Computed values

C-type lanthana was studied in r²SCAN, where its La RMS displacement per axis at 0 K equals 0.032 Å and its O RMS displacement per axis at 0 K equals 0.060 Å. Within HSE03, the (11-20) surface of CdHgTe2 in P3m1 (6.9 Å film) is found to have a surface electron affinity χ of 3.73 eV. Within r2SCAN+rVV10 with HSE06 band edges, interstitial Hg in orthorhombic Hg1 Se2 Zn1 in Pna21 (remark: further charges may be stable) is found to have a zero-phonon energy for hole capture at a centre of charge +1 of 0.78 eV, a dFC (hole capture, initial charge state +1) of 0.35 eV, a ⟨ħω⟩ (h⁺ capture, initial q = +1) of 17 meV, a lower bound on the electron–phonon coupling strength (Huang–Rhys S) for hole capture at defect charge +1 of 20.6, a crossing-point barrier for nonradiative multiphonon hole capture by the center in charge state +1 of 0.13 eV and a peak photon energy emitted if hole capture by the +1 charge state is radiative of 0.43 eV. Within r²SCAN, tetragonal Ba1 La1 Mg2 Rh1 in P4/mmm is found to have a mean interband ε″ (800–2500 nm) of 14. Within r2SCAN+rVV10, the (110) surface of Cs2RbBiTe3 in P213 is found to have a γ_surf of 0.23 J m-2. Within HSE, a (11-20) slab of hexagonal Co1 Cu3 in P-6m2 (6.2 Å slab) (remark: doubtful: the cells may be in different spin or electronic states, so their differences needn't come from the stated change) is found to have an E_vac − EF of 4.21 eV. trigonal Al1 Ga1 La2 Pd4 in P-3m1 was studied in r²SCAN, where its unscreened plasma energy of the conduction electrons equals 4.83 eV, its minimum unscreened plasma energy over polarizations equals 3.50 eV, its ħω of the lowest plasmon equals 11.97 eV, its plasmonic figure of merit −ε′/ε″ at 633 nm equals 0.27, its percentage of solar radiation absorbed by an opaque slab equals 40 % and its visible light transmittance of a 10 nm film equals 44 %. Experiment gives unstrained As1 K1 Sn1 (P63mc) an optical gap of 0.65 eV (from a Tauc plot for an indirect gap, at an unstated temperature, by diffuse reflectance). hexagonal As1 K1 Sn1 in P63mc (-1% biaxial strain parallel to (10-10)) was studied in HSE06@PBE, where its calculated Eg equals 0.69 eV. amorphous Sb58Se42 was studied in r2SCAN+rVV10 (remark: a learned potential made the glass; this method failed its lab check; its conductivities tend to be low), where its 600 K thermal conductivity by the Allen-Feldman (AF) method equals 0.176 W/(m K). Holes in sulvanite Cu3VS4 was studied in HSE06 + spin-orbit coupling, where its Seebeck coefficient at 900 K and a carrier concentration of 1e+18 cm⁻³ equals 739 μV K⁻¹, its Seebeck coefficient at 900 K and a carrier concentration of 1e+19 cm⁻³ equals 540 μV K⁻¹, its Seebeck coefficient at 900 K and a carrier concentration of 1e+20 cm⁻³ equals 344 μV K⁻¹ and its Seebeck coefficient at 900 K and a carrier concentration of 1e+21 cm⁻³ equals 157 μV K⁻¹. Within r2SCAN with HSE06's shift, 48.3ZnO-36.8SnO2-14.9In2O3 glass (mol%) (remark: a learned potential made the glass) is found to have an index of refraction (n) for 633 nm light of 2.103. Within r²SCAN, tetragonal As2 Ca1 Fe1 Pd1 in I-4m2 is found to have a heat of formation of -0.65 eV per atom.